DFT results

r²SCAN+rVV10 run on amorphous tin germanium tungsten oxide (Ge/(Sn+Ge+W) = 0.29, W/(Sn+Ge+W) = 0.2) (remark: a learned potential made the glass) finished: density = 5.78 g/cm³
DFT-r2SCAN run on InCo₄Y₇Ge₁₂ (space group P4/m) finished: volume = 18.6 Å³/atom
PET-OMat-S (machine-learned potential) run on ScCoSi (space group P4/nmm) finished: volume = 15.2 Å³/atom
DFT-r2SCAN run on half-Heusler TiPtSn (space group F-43m) finished: shear modulus = 63.2 GPa, Young's modulus = 166 GPa, Poisson ratio = 0.32, density = 10.1 g/cm³, hydrostatic bulk modulus = 151 GPa, universal anisotropy index = 0.14
r²SCAN+U run on langbeinite-type Mo₃Ni₂Cs₂O₁₂ finished: nearest neighbours (Mo–O) = 1.76 Å, nearest neighbours (Ni–O) = 2.05 Å, nearest neighbours (Cs–O) = 3.12 Å
r²SCANh run on SnCdCu₂S₂TeSe (space group P1) (remark: doubtful: it includes the strain energy of another functional's geometry) finished: energy of mixing from Cu2CdSnS2Se2 and Cu2CdSnS2Te2 in the C2 structure = 5.663 meV/atom
DFT-r2SCAN run on GaCoCu₂ (space group F4̄3m) finished: interband ε2 (0.5 eV) = 34, interband ε2 (0.75 eV) = 24, interband ε2 (1 eV) = 30, interband ε2 (1.25 eV) = 34, interband ε2 (1.5 eV) = 32, interband ε2 (2 eV) = 19
DFT-r2SCAN run on MoTiSb₄ (space group Cm) finished: resistivity times mean free path along worst axis = 266 ×10⁻¹⁶ Ω m²
DFT-r2SCAN run on Fe₄BaAs₁₂ (space group Im3̄) finished: net magnetic moment = 0.00 μB/atom
DFT-HSE06 run on SnHgTl₂Cl₄ (space group C2/m) finished: theoretical band gap = 2.08 eV
r²SCAN+rVV10 with HSE06 band edges run on rhombohedral MgTiO₃(011̄2) with a cubic GaP(110) overlayer finished: valence offset (film less substrate) = 2.90 eV, conduction offset (film less substrate) = -0.151 eV
DFT-r2SCAN run on KVO2(SO4)·H2O (space group P212121) finished: mean electron effective mass = 3.60 m_e
r²SCAN+rVV10 with HSE06 band edges run on ordered Mg₀.₅Zn₀.₅Se (space group Cm), substitutional vanadium impurity at the magnesium site, 2a position with (x, y, z) = (0.25, 0, 0.74) finished: zero phonon line (hole capture at charge 0) = 1.73 eV, relaxation energy (hole capture at charge 0) = 0.46 eV, mean phonon energy (hole capture at charge 0) = 24 meV, lower bound on the Huang Rhys factor (hole capture at charge 0) = 19.2, classical barrier to nonradiative capture (hole capture at charge 0) = 0.87 eV, emission peak if radiative (hole capture at charge 0) = 1.27 eV
DFT-r2SCAN run on ordered ZnTe₀.₅Se₀.₅ (space group P4̄m2), (100) face finished: surface energy = 0.34 J/m2
DFT-r2SCAN run on MgSc2Hf3N6 (space group C2/m) finished: formation energy = -1.96 eV/atom
DFT-r2SCAN run on CdHg₄SeTe₄ (space group R3m), under +3.6% shear between [112̄0] and [0001] finished: lowest optical phonon at the zone centre (negative if imaginary) = 14.59 cm⁻¹
r²SCAN + spin-orbit coupling run on Pt₃Pd₅ (space group I4̄m2) finished: spin magnetisation = 0.32 T
DFT-r2SCAN run on PbAu₂P₂ (space group Cmcm) finished: permittivity at 633 nm (ε1) = -0.52, permittivity at 633 nm (ε2) = 12
DFT-r2SCAN run on PbCaSr (space group Pnma) finished: volume = 35.7 Å³/atom; vs expt.: volume = 35.84 Å³/atom (diffraction)
DFT-HSE06 run on CuInₓSc₁₋ₓO₂ (x = 0.1) (space group R3̄m), random mixed crystal finished: theoretical band gap with spin-orbit coupling = 3.61 eV, theoretical least direct gap = 3.72 eV, theoretical gap bowing = 2.55 eV
r²SCAN+U run on CrMnNaF₆ (space group P321), at 300 kelvin finished: frequency below which heat is carried (50%) = 45 cm-1, frequency below which heat is carried (90%) = 130 cm-1
HSE06 + spin-orbit coupling run on ScCuBaTe₃ (space group Cmcm) finished: undoped conductivity over relaxation time (300 K) = 1e-05 ×10¹⁸ per Ω m s, undoped conductivity over relaxation time (600 K) = 0.0089 ×10¹⁸ per Ω m s, undoped conductivity over relaxation time (900 K) = 0.11 ×10¹⁸ per Ω m s
r²SCAN+U run on UPbCl₆ (space group P3̄1c) finished: other spins edge below the valence band top = 0.75 eV, other spins edge above the conduction band bottom = 0.98 eV
DFT-r2SCAN run on Sn₄Zn₂Sr₃ (space group C2/m) finished: shear modulus = 28.4 GPa, Young's modulus = 69.2 GPa, Poisson ratio = 0.22, density = 5.40 g/cm³, hydrostatic bulk modulus = 39.0 GPa, universal anisotropy index = 0.45